First-principles data

- ZrOS (110) (P213)/Sb2Se3 (100) (Pnma): r2SCAN+rVV10 work of separation 0.41 J/m², shortest distance across 2.80 Å, interface dipole 0.63 eV
- ZnRhY2 [P21/m, monoclinic]: r²SCAN states at the Fermi level per eV per atom of its element (Y 4d) 0.91, states at the Fermi level per eV per atom of its element (Rh 4d) 0.25, states at the Fermi level per eV per atom of its element (Zn 3d) 0.009
- Zn5AgIr2Mg2 [P4/mbm, tetragonal]: r²SCAN states at Fermi level with spin-orbit coupling 0.22 per eV per atom
- GaMnRh2 [P4/mmm, tetragonal]: r²SCAN mean Bader basin volume (Rh) 16.8 Å³, mean Bader basin volume (Mn) 10.0 Å³, mean Bader basin volume (Ga) 11.3 Å³
- Zn3MnSr2Ge4 [P-4m2, tetragonal]: r²SCAN nearest neighbours (Zn–Ge) 2.51 Å, nearest neighbours (Mn–Ge) 2.61 Å, nearest neighbours (Sr–Zn) 3.32 Å
- Ga2Zn2Y [I4/mmm, tetragonal]: r²SCAN (remark: metallic, and in good metals electrons carry most of the heat) electronic thermal conductivity by Wiedemann Franz at 300 K (PBEsol) 51 W/(m K), bulk over shear modulus 1.55, longitudinal sound speed 4.96 km/s, transverse sound speed 2.92 km/s, mean sound speed 3.24 km/s, Debye temperature 369 K, minimum lattice thermal conductivity 0.88 W/(m K)
- WCrCoCaSe6 [P-1, triclinic]: r²SCAN density 5.91 g/cm³, energy above competing phases 120 meV/atom, cohesive energy 4.17 eV/atom
- BaNpO4(OH)·H2O [P-1, triclinic]: r2SCAN + spin-orbit coupling (remark: The undoped crystal's own electrons and holes change the coefficient by 10 μV/K or more up to 10¹⁸ per cm³ at 900 K, and the second set's often at heavier doping and lower temperature too. Those values hang on the gap, and on giving electrons and holes the same relaxation time. r2SCAN usually makes a gap too narrow. HSE06 gives these bands a gap of 3.18 eV; The holes are so heavy that they may hop rather than move in bands, which the calculation assumes) undoped Seebeck coefficient (900 K) 798 μV/K
- IrAsO4 [I41md, tetragonal]: r²SCAN interband ε2 (3 eV) 3.9, interband ε2 (5 eV) 2.0
- PdMgCa [Pnma, orthorhombic]: r²SCAN elastic constant (C44) 33.4 GPa, elastic constant (C55) 20.3 GPa, elastic constant (C66) 27.4 GPa
- GaNi5B2 [Immm, orthorhombic]: r²SCAN plasma frequency 4.11 eV, rms Fermi velocity 3.94 ×10⁵ m/s, resistivity times mean free path 12.7 ×10⁻¹⁶ Ω m², lowest plasma frequency 3.19 eV, highest plasma frequency 4.91 eV, resistivity times mean free path along best axis 9.99 ×10⁻¹⁶ Ω m²
- VNb3P4 [P3m1, trigonal]: LDA calculated band gap 0.0 eV
- RbC4N5 [P21/c, monoclinic]: r²SCAN (remark: without LO-TO splitting) highest zone-center phonon 2298 cm-1
- Er [P63/mmc]: vdW-DF3-opt2 (remark: 4f moments left out) magnetic moment 0.0 μB/atom [expt.: saturation moment per atom = 9.1 μB (low-temperature saturation magnetization)]
- Ba2MgGa2P4 [C2/m], Si on Ga's site, in the growth that favours it most: r2SCAN with HSE06 band edges formation energy with Fermi level at valence band top (charge +1) -0.28 eV, formation energy with Fermi level at valence band top (charge 0) 0.63 eV, formation energy with Fermi level at valence band top (charge -1) 1.76 eV
- PuTh2LaS4 [P2/m, monoclinic]: r²SCAN sizes of spin moments (with spin-orbit coupling, Pu) 4.80 μB
- NbSbO4 [Pnna, orthorhombic], n-type conduction: HSE06 + spin-orbit coupling highest power factor over relaxation time (300 K) 10 ×10¹⁰ W/(m K² s), highest power factor over relaxation time (600 K) 25 ×10¹⁰ W/(m K² s), highest power factor over relaxation time (900 K) 38 ×10¹⁰ W/(m K² s)
- SrAl2S4 [I422]: r²SCAN shear modulus 25.4 GPa, Young's modulus 62.8 GPa, Poisson ratio 0.24, density 2.71 g/cm³, hydrostatic bulk modulus 38.1 GPa, universal anisotropy index 0.67
- SrAg2GeF8 [P2/m]: r²SCAN elastic constant (C46) -3.2 GPa
- BiBa2SbO6 [C2/m, monoclinic], +3% uniaxial strain along [100]: PBEsol lowest optical phonon at the zone centre (negative if imaginary) -40.79 cm⁻¹, mean electronic relative permittivity 5.555, long-wavelength refractive index (mean over directions) 2.357
- RbMn3Sb5 [P6/mmm], 121Sb Mössbauer spectrum: r2SCAN+rVV10 mean isomer shift against InSb -1.47 mm/s
- BaCd2P2 [P-3m1], at 300 K: r2SCAN+rVV10 median free path (heat carriers) 51 nm, median speed (heat carriers) 2.1 km/s, median lifetime (heat carriers) 22 ps
- Zr7RhSr8O24 [P-1, triclinic]: r2SCAN0 calculated band gap 3.0 eV
- CdSr5O6 [C2/m, monoclinic]: MACE-MPA-0 (machine-learned potential) shear modulus (Hill average) 51.39 GPa, Young's modulus (Hill average) 128.6 GPa, Poisson's ratio (Hill average) 0.251, longitudinal speed of sound in a polycrystal 5.393 km/s, transverse speed of sound in a polycrystal 3.110 km/s, elastic Debye temperature 401.1 K